monoclinic SSe3W2 (C2/m, no. 12), 2D sheet, 1 monolayer | r2SCAN+D3(BJ) (remark: doubtful) | conduction band minimum below the vacuum level 3.85 eV
zinc-blende InP (F-43m), at 2 GPa | DFT (PBEsol) | a-axis length 5.820 angstrom | density 4.913 g/cm^3 | mean NN distance 2.520 angstrom | shortest P nearest-neighbour distance 2.520 angstrom | maximum first-shell P–neighbour separation r_max 2.520 angstrom | dilatation ΔV/V -2.737 % [observed: InP (sphalerite, F-43m) at ambient pressure: a = 5.869 Å (291.15 K); InP (zincblende, F-43m) at ambient pressure: density 4.78 g/cm³]
tetragonal Al3Fe2Ga (P4mm, no. 99), spin-restricted | r2SCAN meta-GGA | shear modulus G 122 GPa | modulus of elasticity in tension 294 GPa
spinel cobalt chromite (Fd-3m, no. 227), u: 7.8, double counting: following, kelvin: 600 | PBEsol+DMFT at 600 K with U = 7.8 eV | magnetic-ion contribution to the states at the poorer edge of the DMFT gap (0 if there is no gap or a wide band sets it) 55 %
w-BN (P63mc), +0.75% shear strain between [11-20] and [0001] | non-SCC DFTB (tight binding) | harmonic mean of the directional hole effective masses 0.801 m_e | strain energy 0.314 meV atom⁻¹ | shear stress τ 2.106 GPa
zinc telluride | DFT (PBE) | volume per atom 29.7 A^3/atom [observed: volume 28.08 Å³/atom (diffraction)]
trigonal stannic oxide (P3_121, no. 152), (0001) facet, slab thickness = 12.8 Å | SevenNet-0 (machine-learned potential) | surface energy σ 0.34 J/m²
Li5Ca2Zr3N7 (R3m) | DFT (PBEsol) | computed Eg^dir 1.34 eV